DFT results

hexagonal C1 Cd1 N2 in P6_3/mmc, hexagonal by r2SCAN+rVV10 => crystal density 4.85 g/cm³, cohesion energy 4.70 eV per atom
cubic C1 Ti1 in Fm-3m, cubic, on the lattice of ZrC by GGA-PBEsol => average distance from each atom to its closest neighbor 2.336 Å, mean Ti-site bond distance (CN = 6) 2.336 Å
ordered W0.5Mo0.5S2, ultrathin sheet, +3% biaxial strain in its plane by GFN1-xTB (tight binding) => strain energy per atom 19.80 meV/atom, average in-plane stress (tensile positive) 3.299 N/m
rhombohedral Be2 Co1 Ni2 Si2 in R-3m, rhombohedral by r2SCAN meta-GGA => formation energy -0.46 eV per atom
FeBe2H6 in Fm-3m by GGA-PBE => formation energy 0.10 eV per atom
rhombohedral As1 Ga1 P1 Tl1 in R3m, rhombohedral by r2SCAN+rVV10 => theoretical energy gap 0.00 eV
hexagonal C2 Ti1 W1 in P-6m2, hexagonal, on the lattice of WMoC2 by r2SCAN meta-GGA => phonon resistivity ρ_ph perpendicular to c at T = 300 K 69.96 uOhm cm, phonon-limited resistivity along the c axis at 300 K 93.92 uOhm cm, total EPC strength λ 1.074, electron mean free path λ (300 K) 1.751 nm
cubic ordered LiMg0.5Zn0.5 in F-43m, cubic by GGA-PBEsol => ω_log 15.2 meV, clean-limit London penetration depth 33 nm, coherence length ξ of the defect-free superconductor 2486 nm, product λ⟨ω²⟩ of EPC constant and mean square phonon frequency 221 meV²
face-centered cubic Li by DFT-LDA => elastic tensor component C44 11.87 GPa, Hill-averaged Poisson ratio 0.324 [measured: Li (bcc, Im-3m): Poisson's ratio = 0.362 (298 K, annealed)]
D019 MoRh3 in P63/mmc by r2SCAN meta-GGA => crystal density 12.00 g/cm³, cohesion energy 5.75 eV per atom, DOS at E_F 0.84 per eV per atom
Mg3B2N4 in P2/c by r2SCAN meta-GGA => magnetization M 0.00 μB per atom
cubic Hf1 Ni4 Pt1 in F-43m, cubic by r2SCAN meta-GGA => compression modulus 225 GPa
orthorhombic Cu1 Mg2 in Fddd, orthorhombic by r2SCAN+rVV10, for the best-conducting or the mean polarisation => lowest plasmon energy (best-conducting or mean polarization) 11.36 eV
SnGeF4 in C2 by optB86b-vdW => formation energy -2.26 eV per atom
hexagonal F1 Li1 O3 S1 in P6_3, hexagonal by r2SCAN meta-GGA => crystal density 1.61 g/cm³, ΔE vs. competing phases 37 meV/atom, cohesion energy 4.21 eV per atom
B4 ZnO, -2.4% biaxial strain in the (0001) plane by PET-MAD-S 1.6 (machine-learned potential) => cell volume per atom 11.5 Å³/atom [measured: unstrained ZnO (P63mc): volume = 11.80 Å³/atom (diffraction)]
rhombohedral F3 K1 in R-3m, rhombohedral, temperature: 300 by PET-OMAD, anharmonic (SCPH), static frequency at 300 K (on a structure that the potential relaxed and DFT didn't) => lowest static optical phonon frequency at Γ (SCPH, ML potential, 300 K) 62 1/cm
tetragonal Cu1 K1 Mn1 S2 in I-4m2, tetragonal by HSE06 hybrid DFT => theoretical energy gap 2.95 eV
orthorhombic K1 S3 Ta1 in Cmc2_1, orthorhombic by r2SCAN+rVV10 => crystal density 3.93 g/cm³, cohesion energy 4.99 eV per atom
Li2MgPt3O8 in R-3m by HSE06 hybrid DFT => theoretical minimum direct energy gap 3.23 eV
vacancy-ordered double perovskite Cs2SnCl6 in Fm-3m, at 1.5 GPa by DFT-LDA => theoretical minimum direct band gap 2.175 eV [measured: Cs2SnCl6 (vacancy-ordered double perovskite, Fm-3m) at ambient pressure: band gap = 3.9 eV]
monoclinic B1 Cu1 F1 Ni1 O3 in Pc, monoclinic by r2SCAN+U => crystal density 4.93 g/cm³
tetragonal K3 O4 V1 in I-42m, tetragonal by r2SCAN, for one domain at 0 K => absolute c-axis piezoelectric strain coefficient d_33 0.0 pC/N
rhombohedral Bi1 Cs2 O6 Re1 in R3m, rhombohedral by r2SCAN meta-GGA => crystal density 7.28 g/cm³, ΔE vs. competing phases 115 meV/atom, cohesion energy 4.54 eV per atom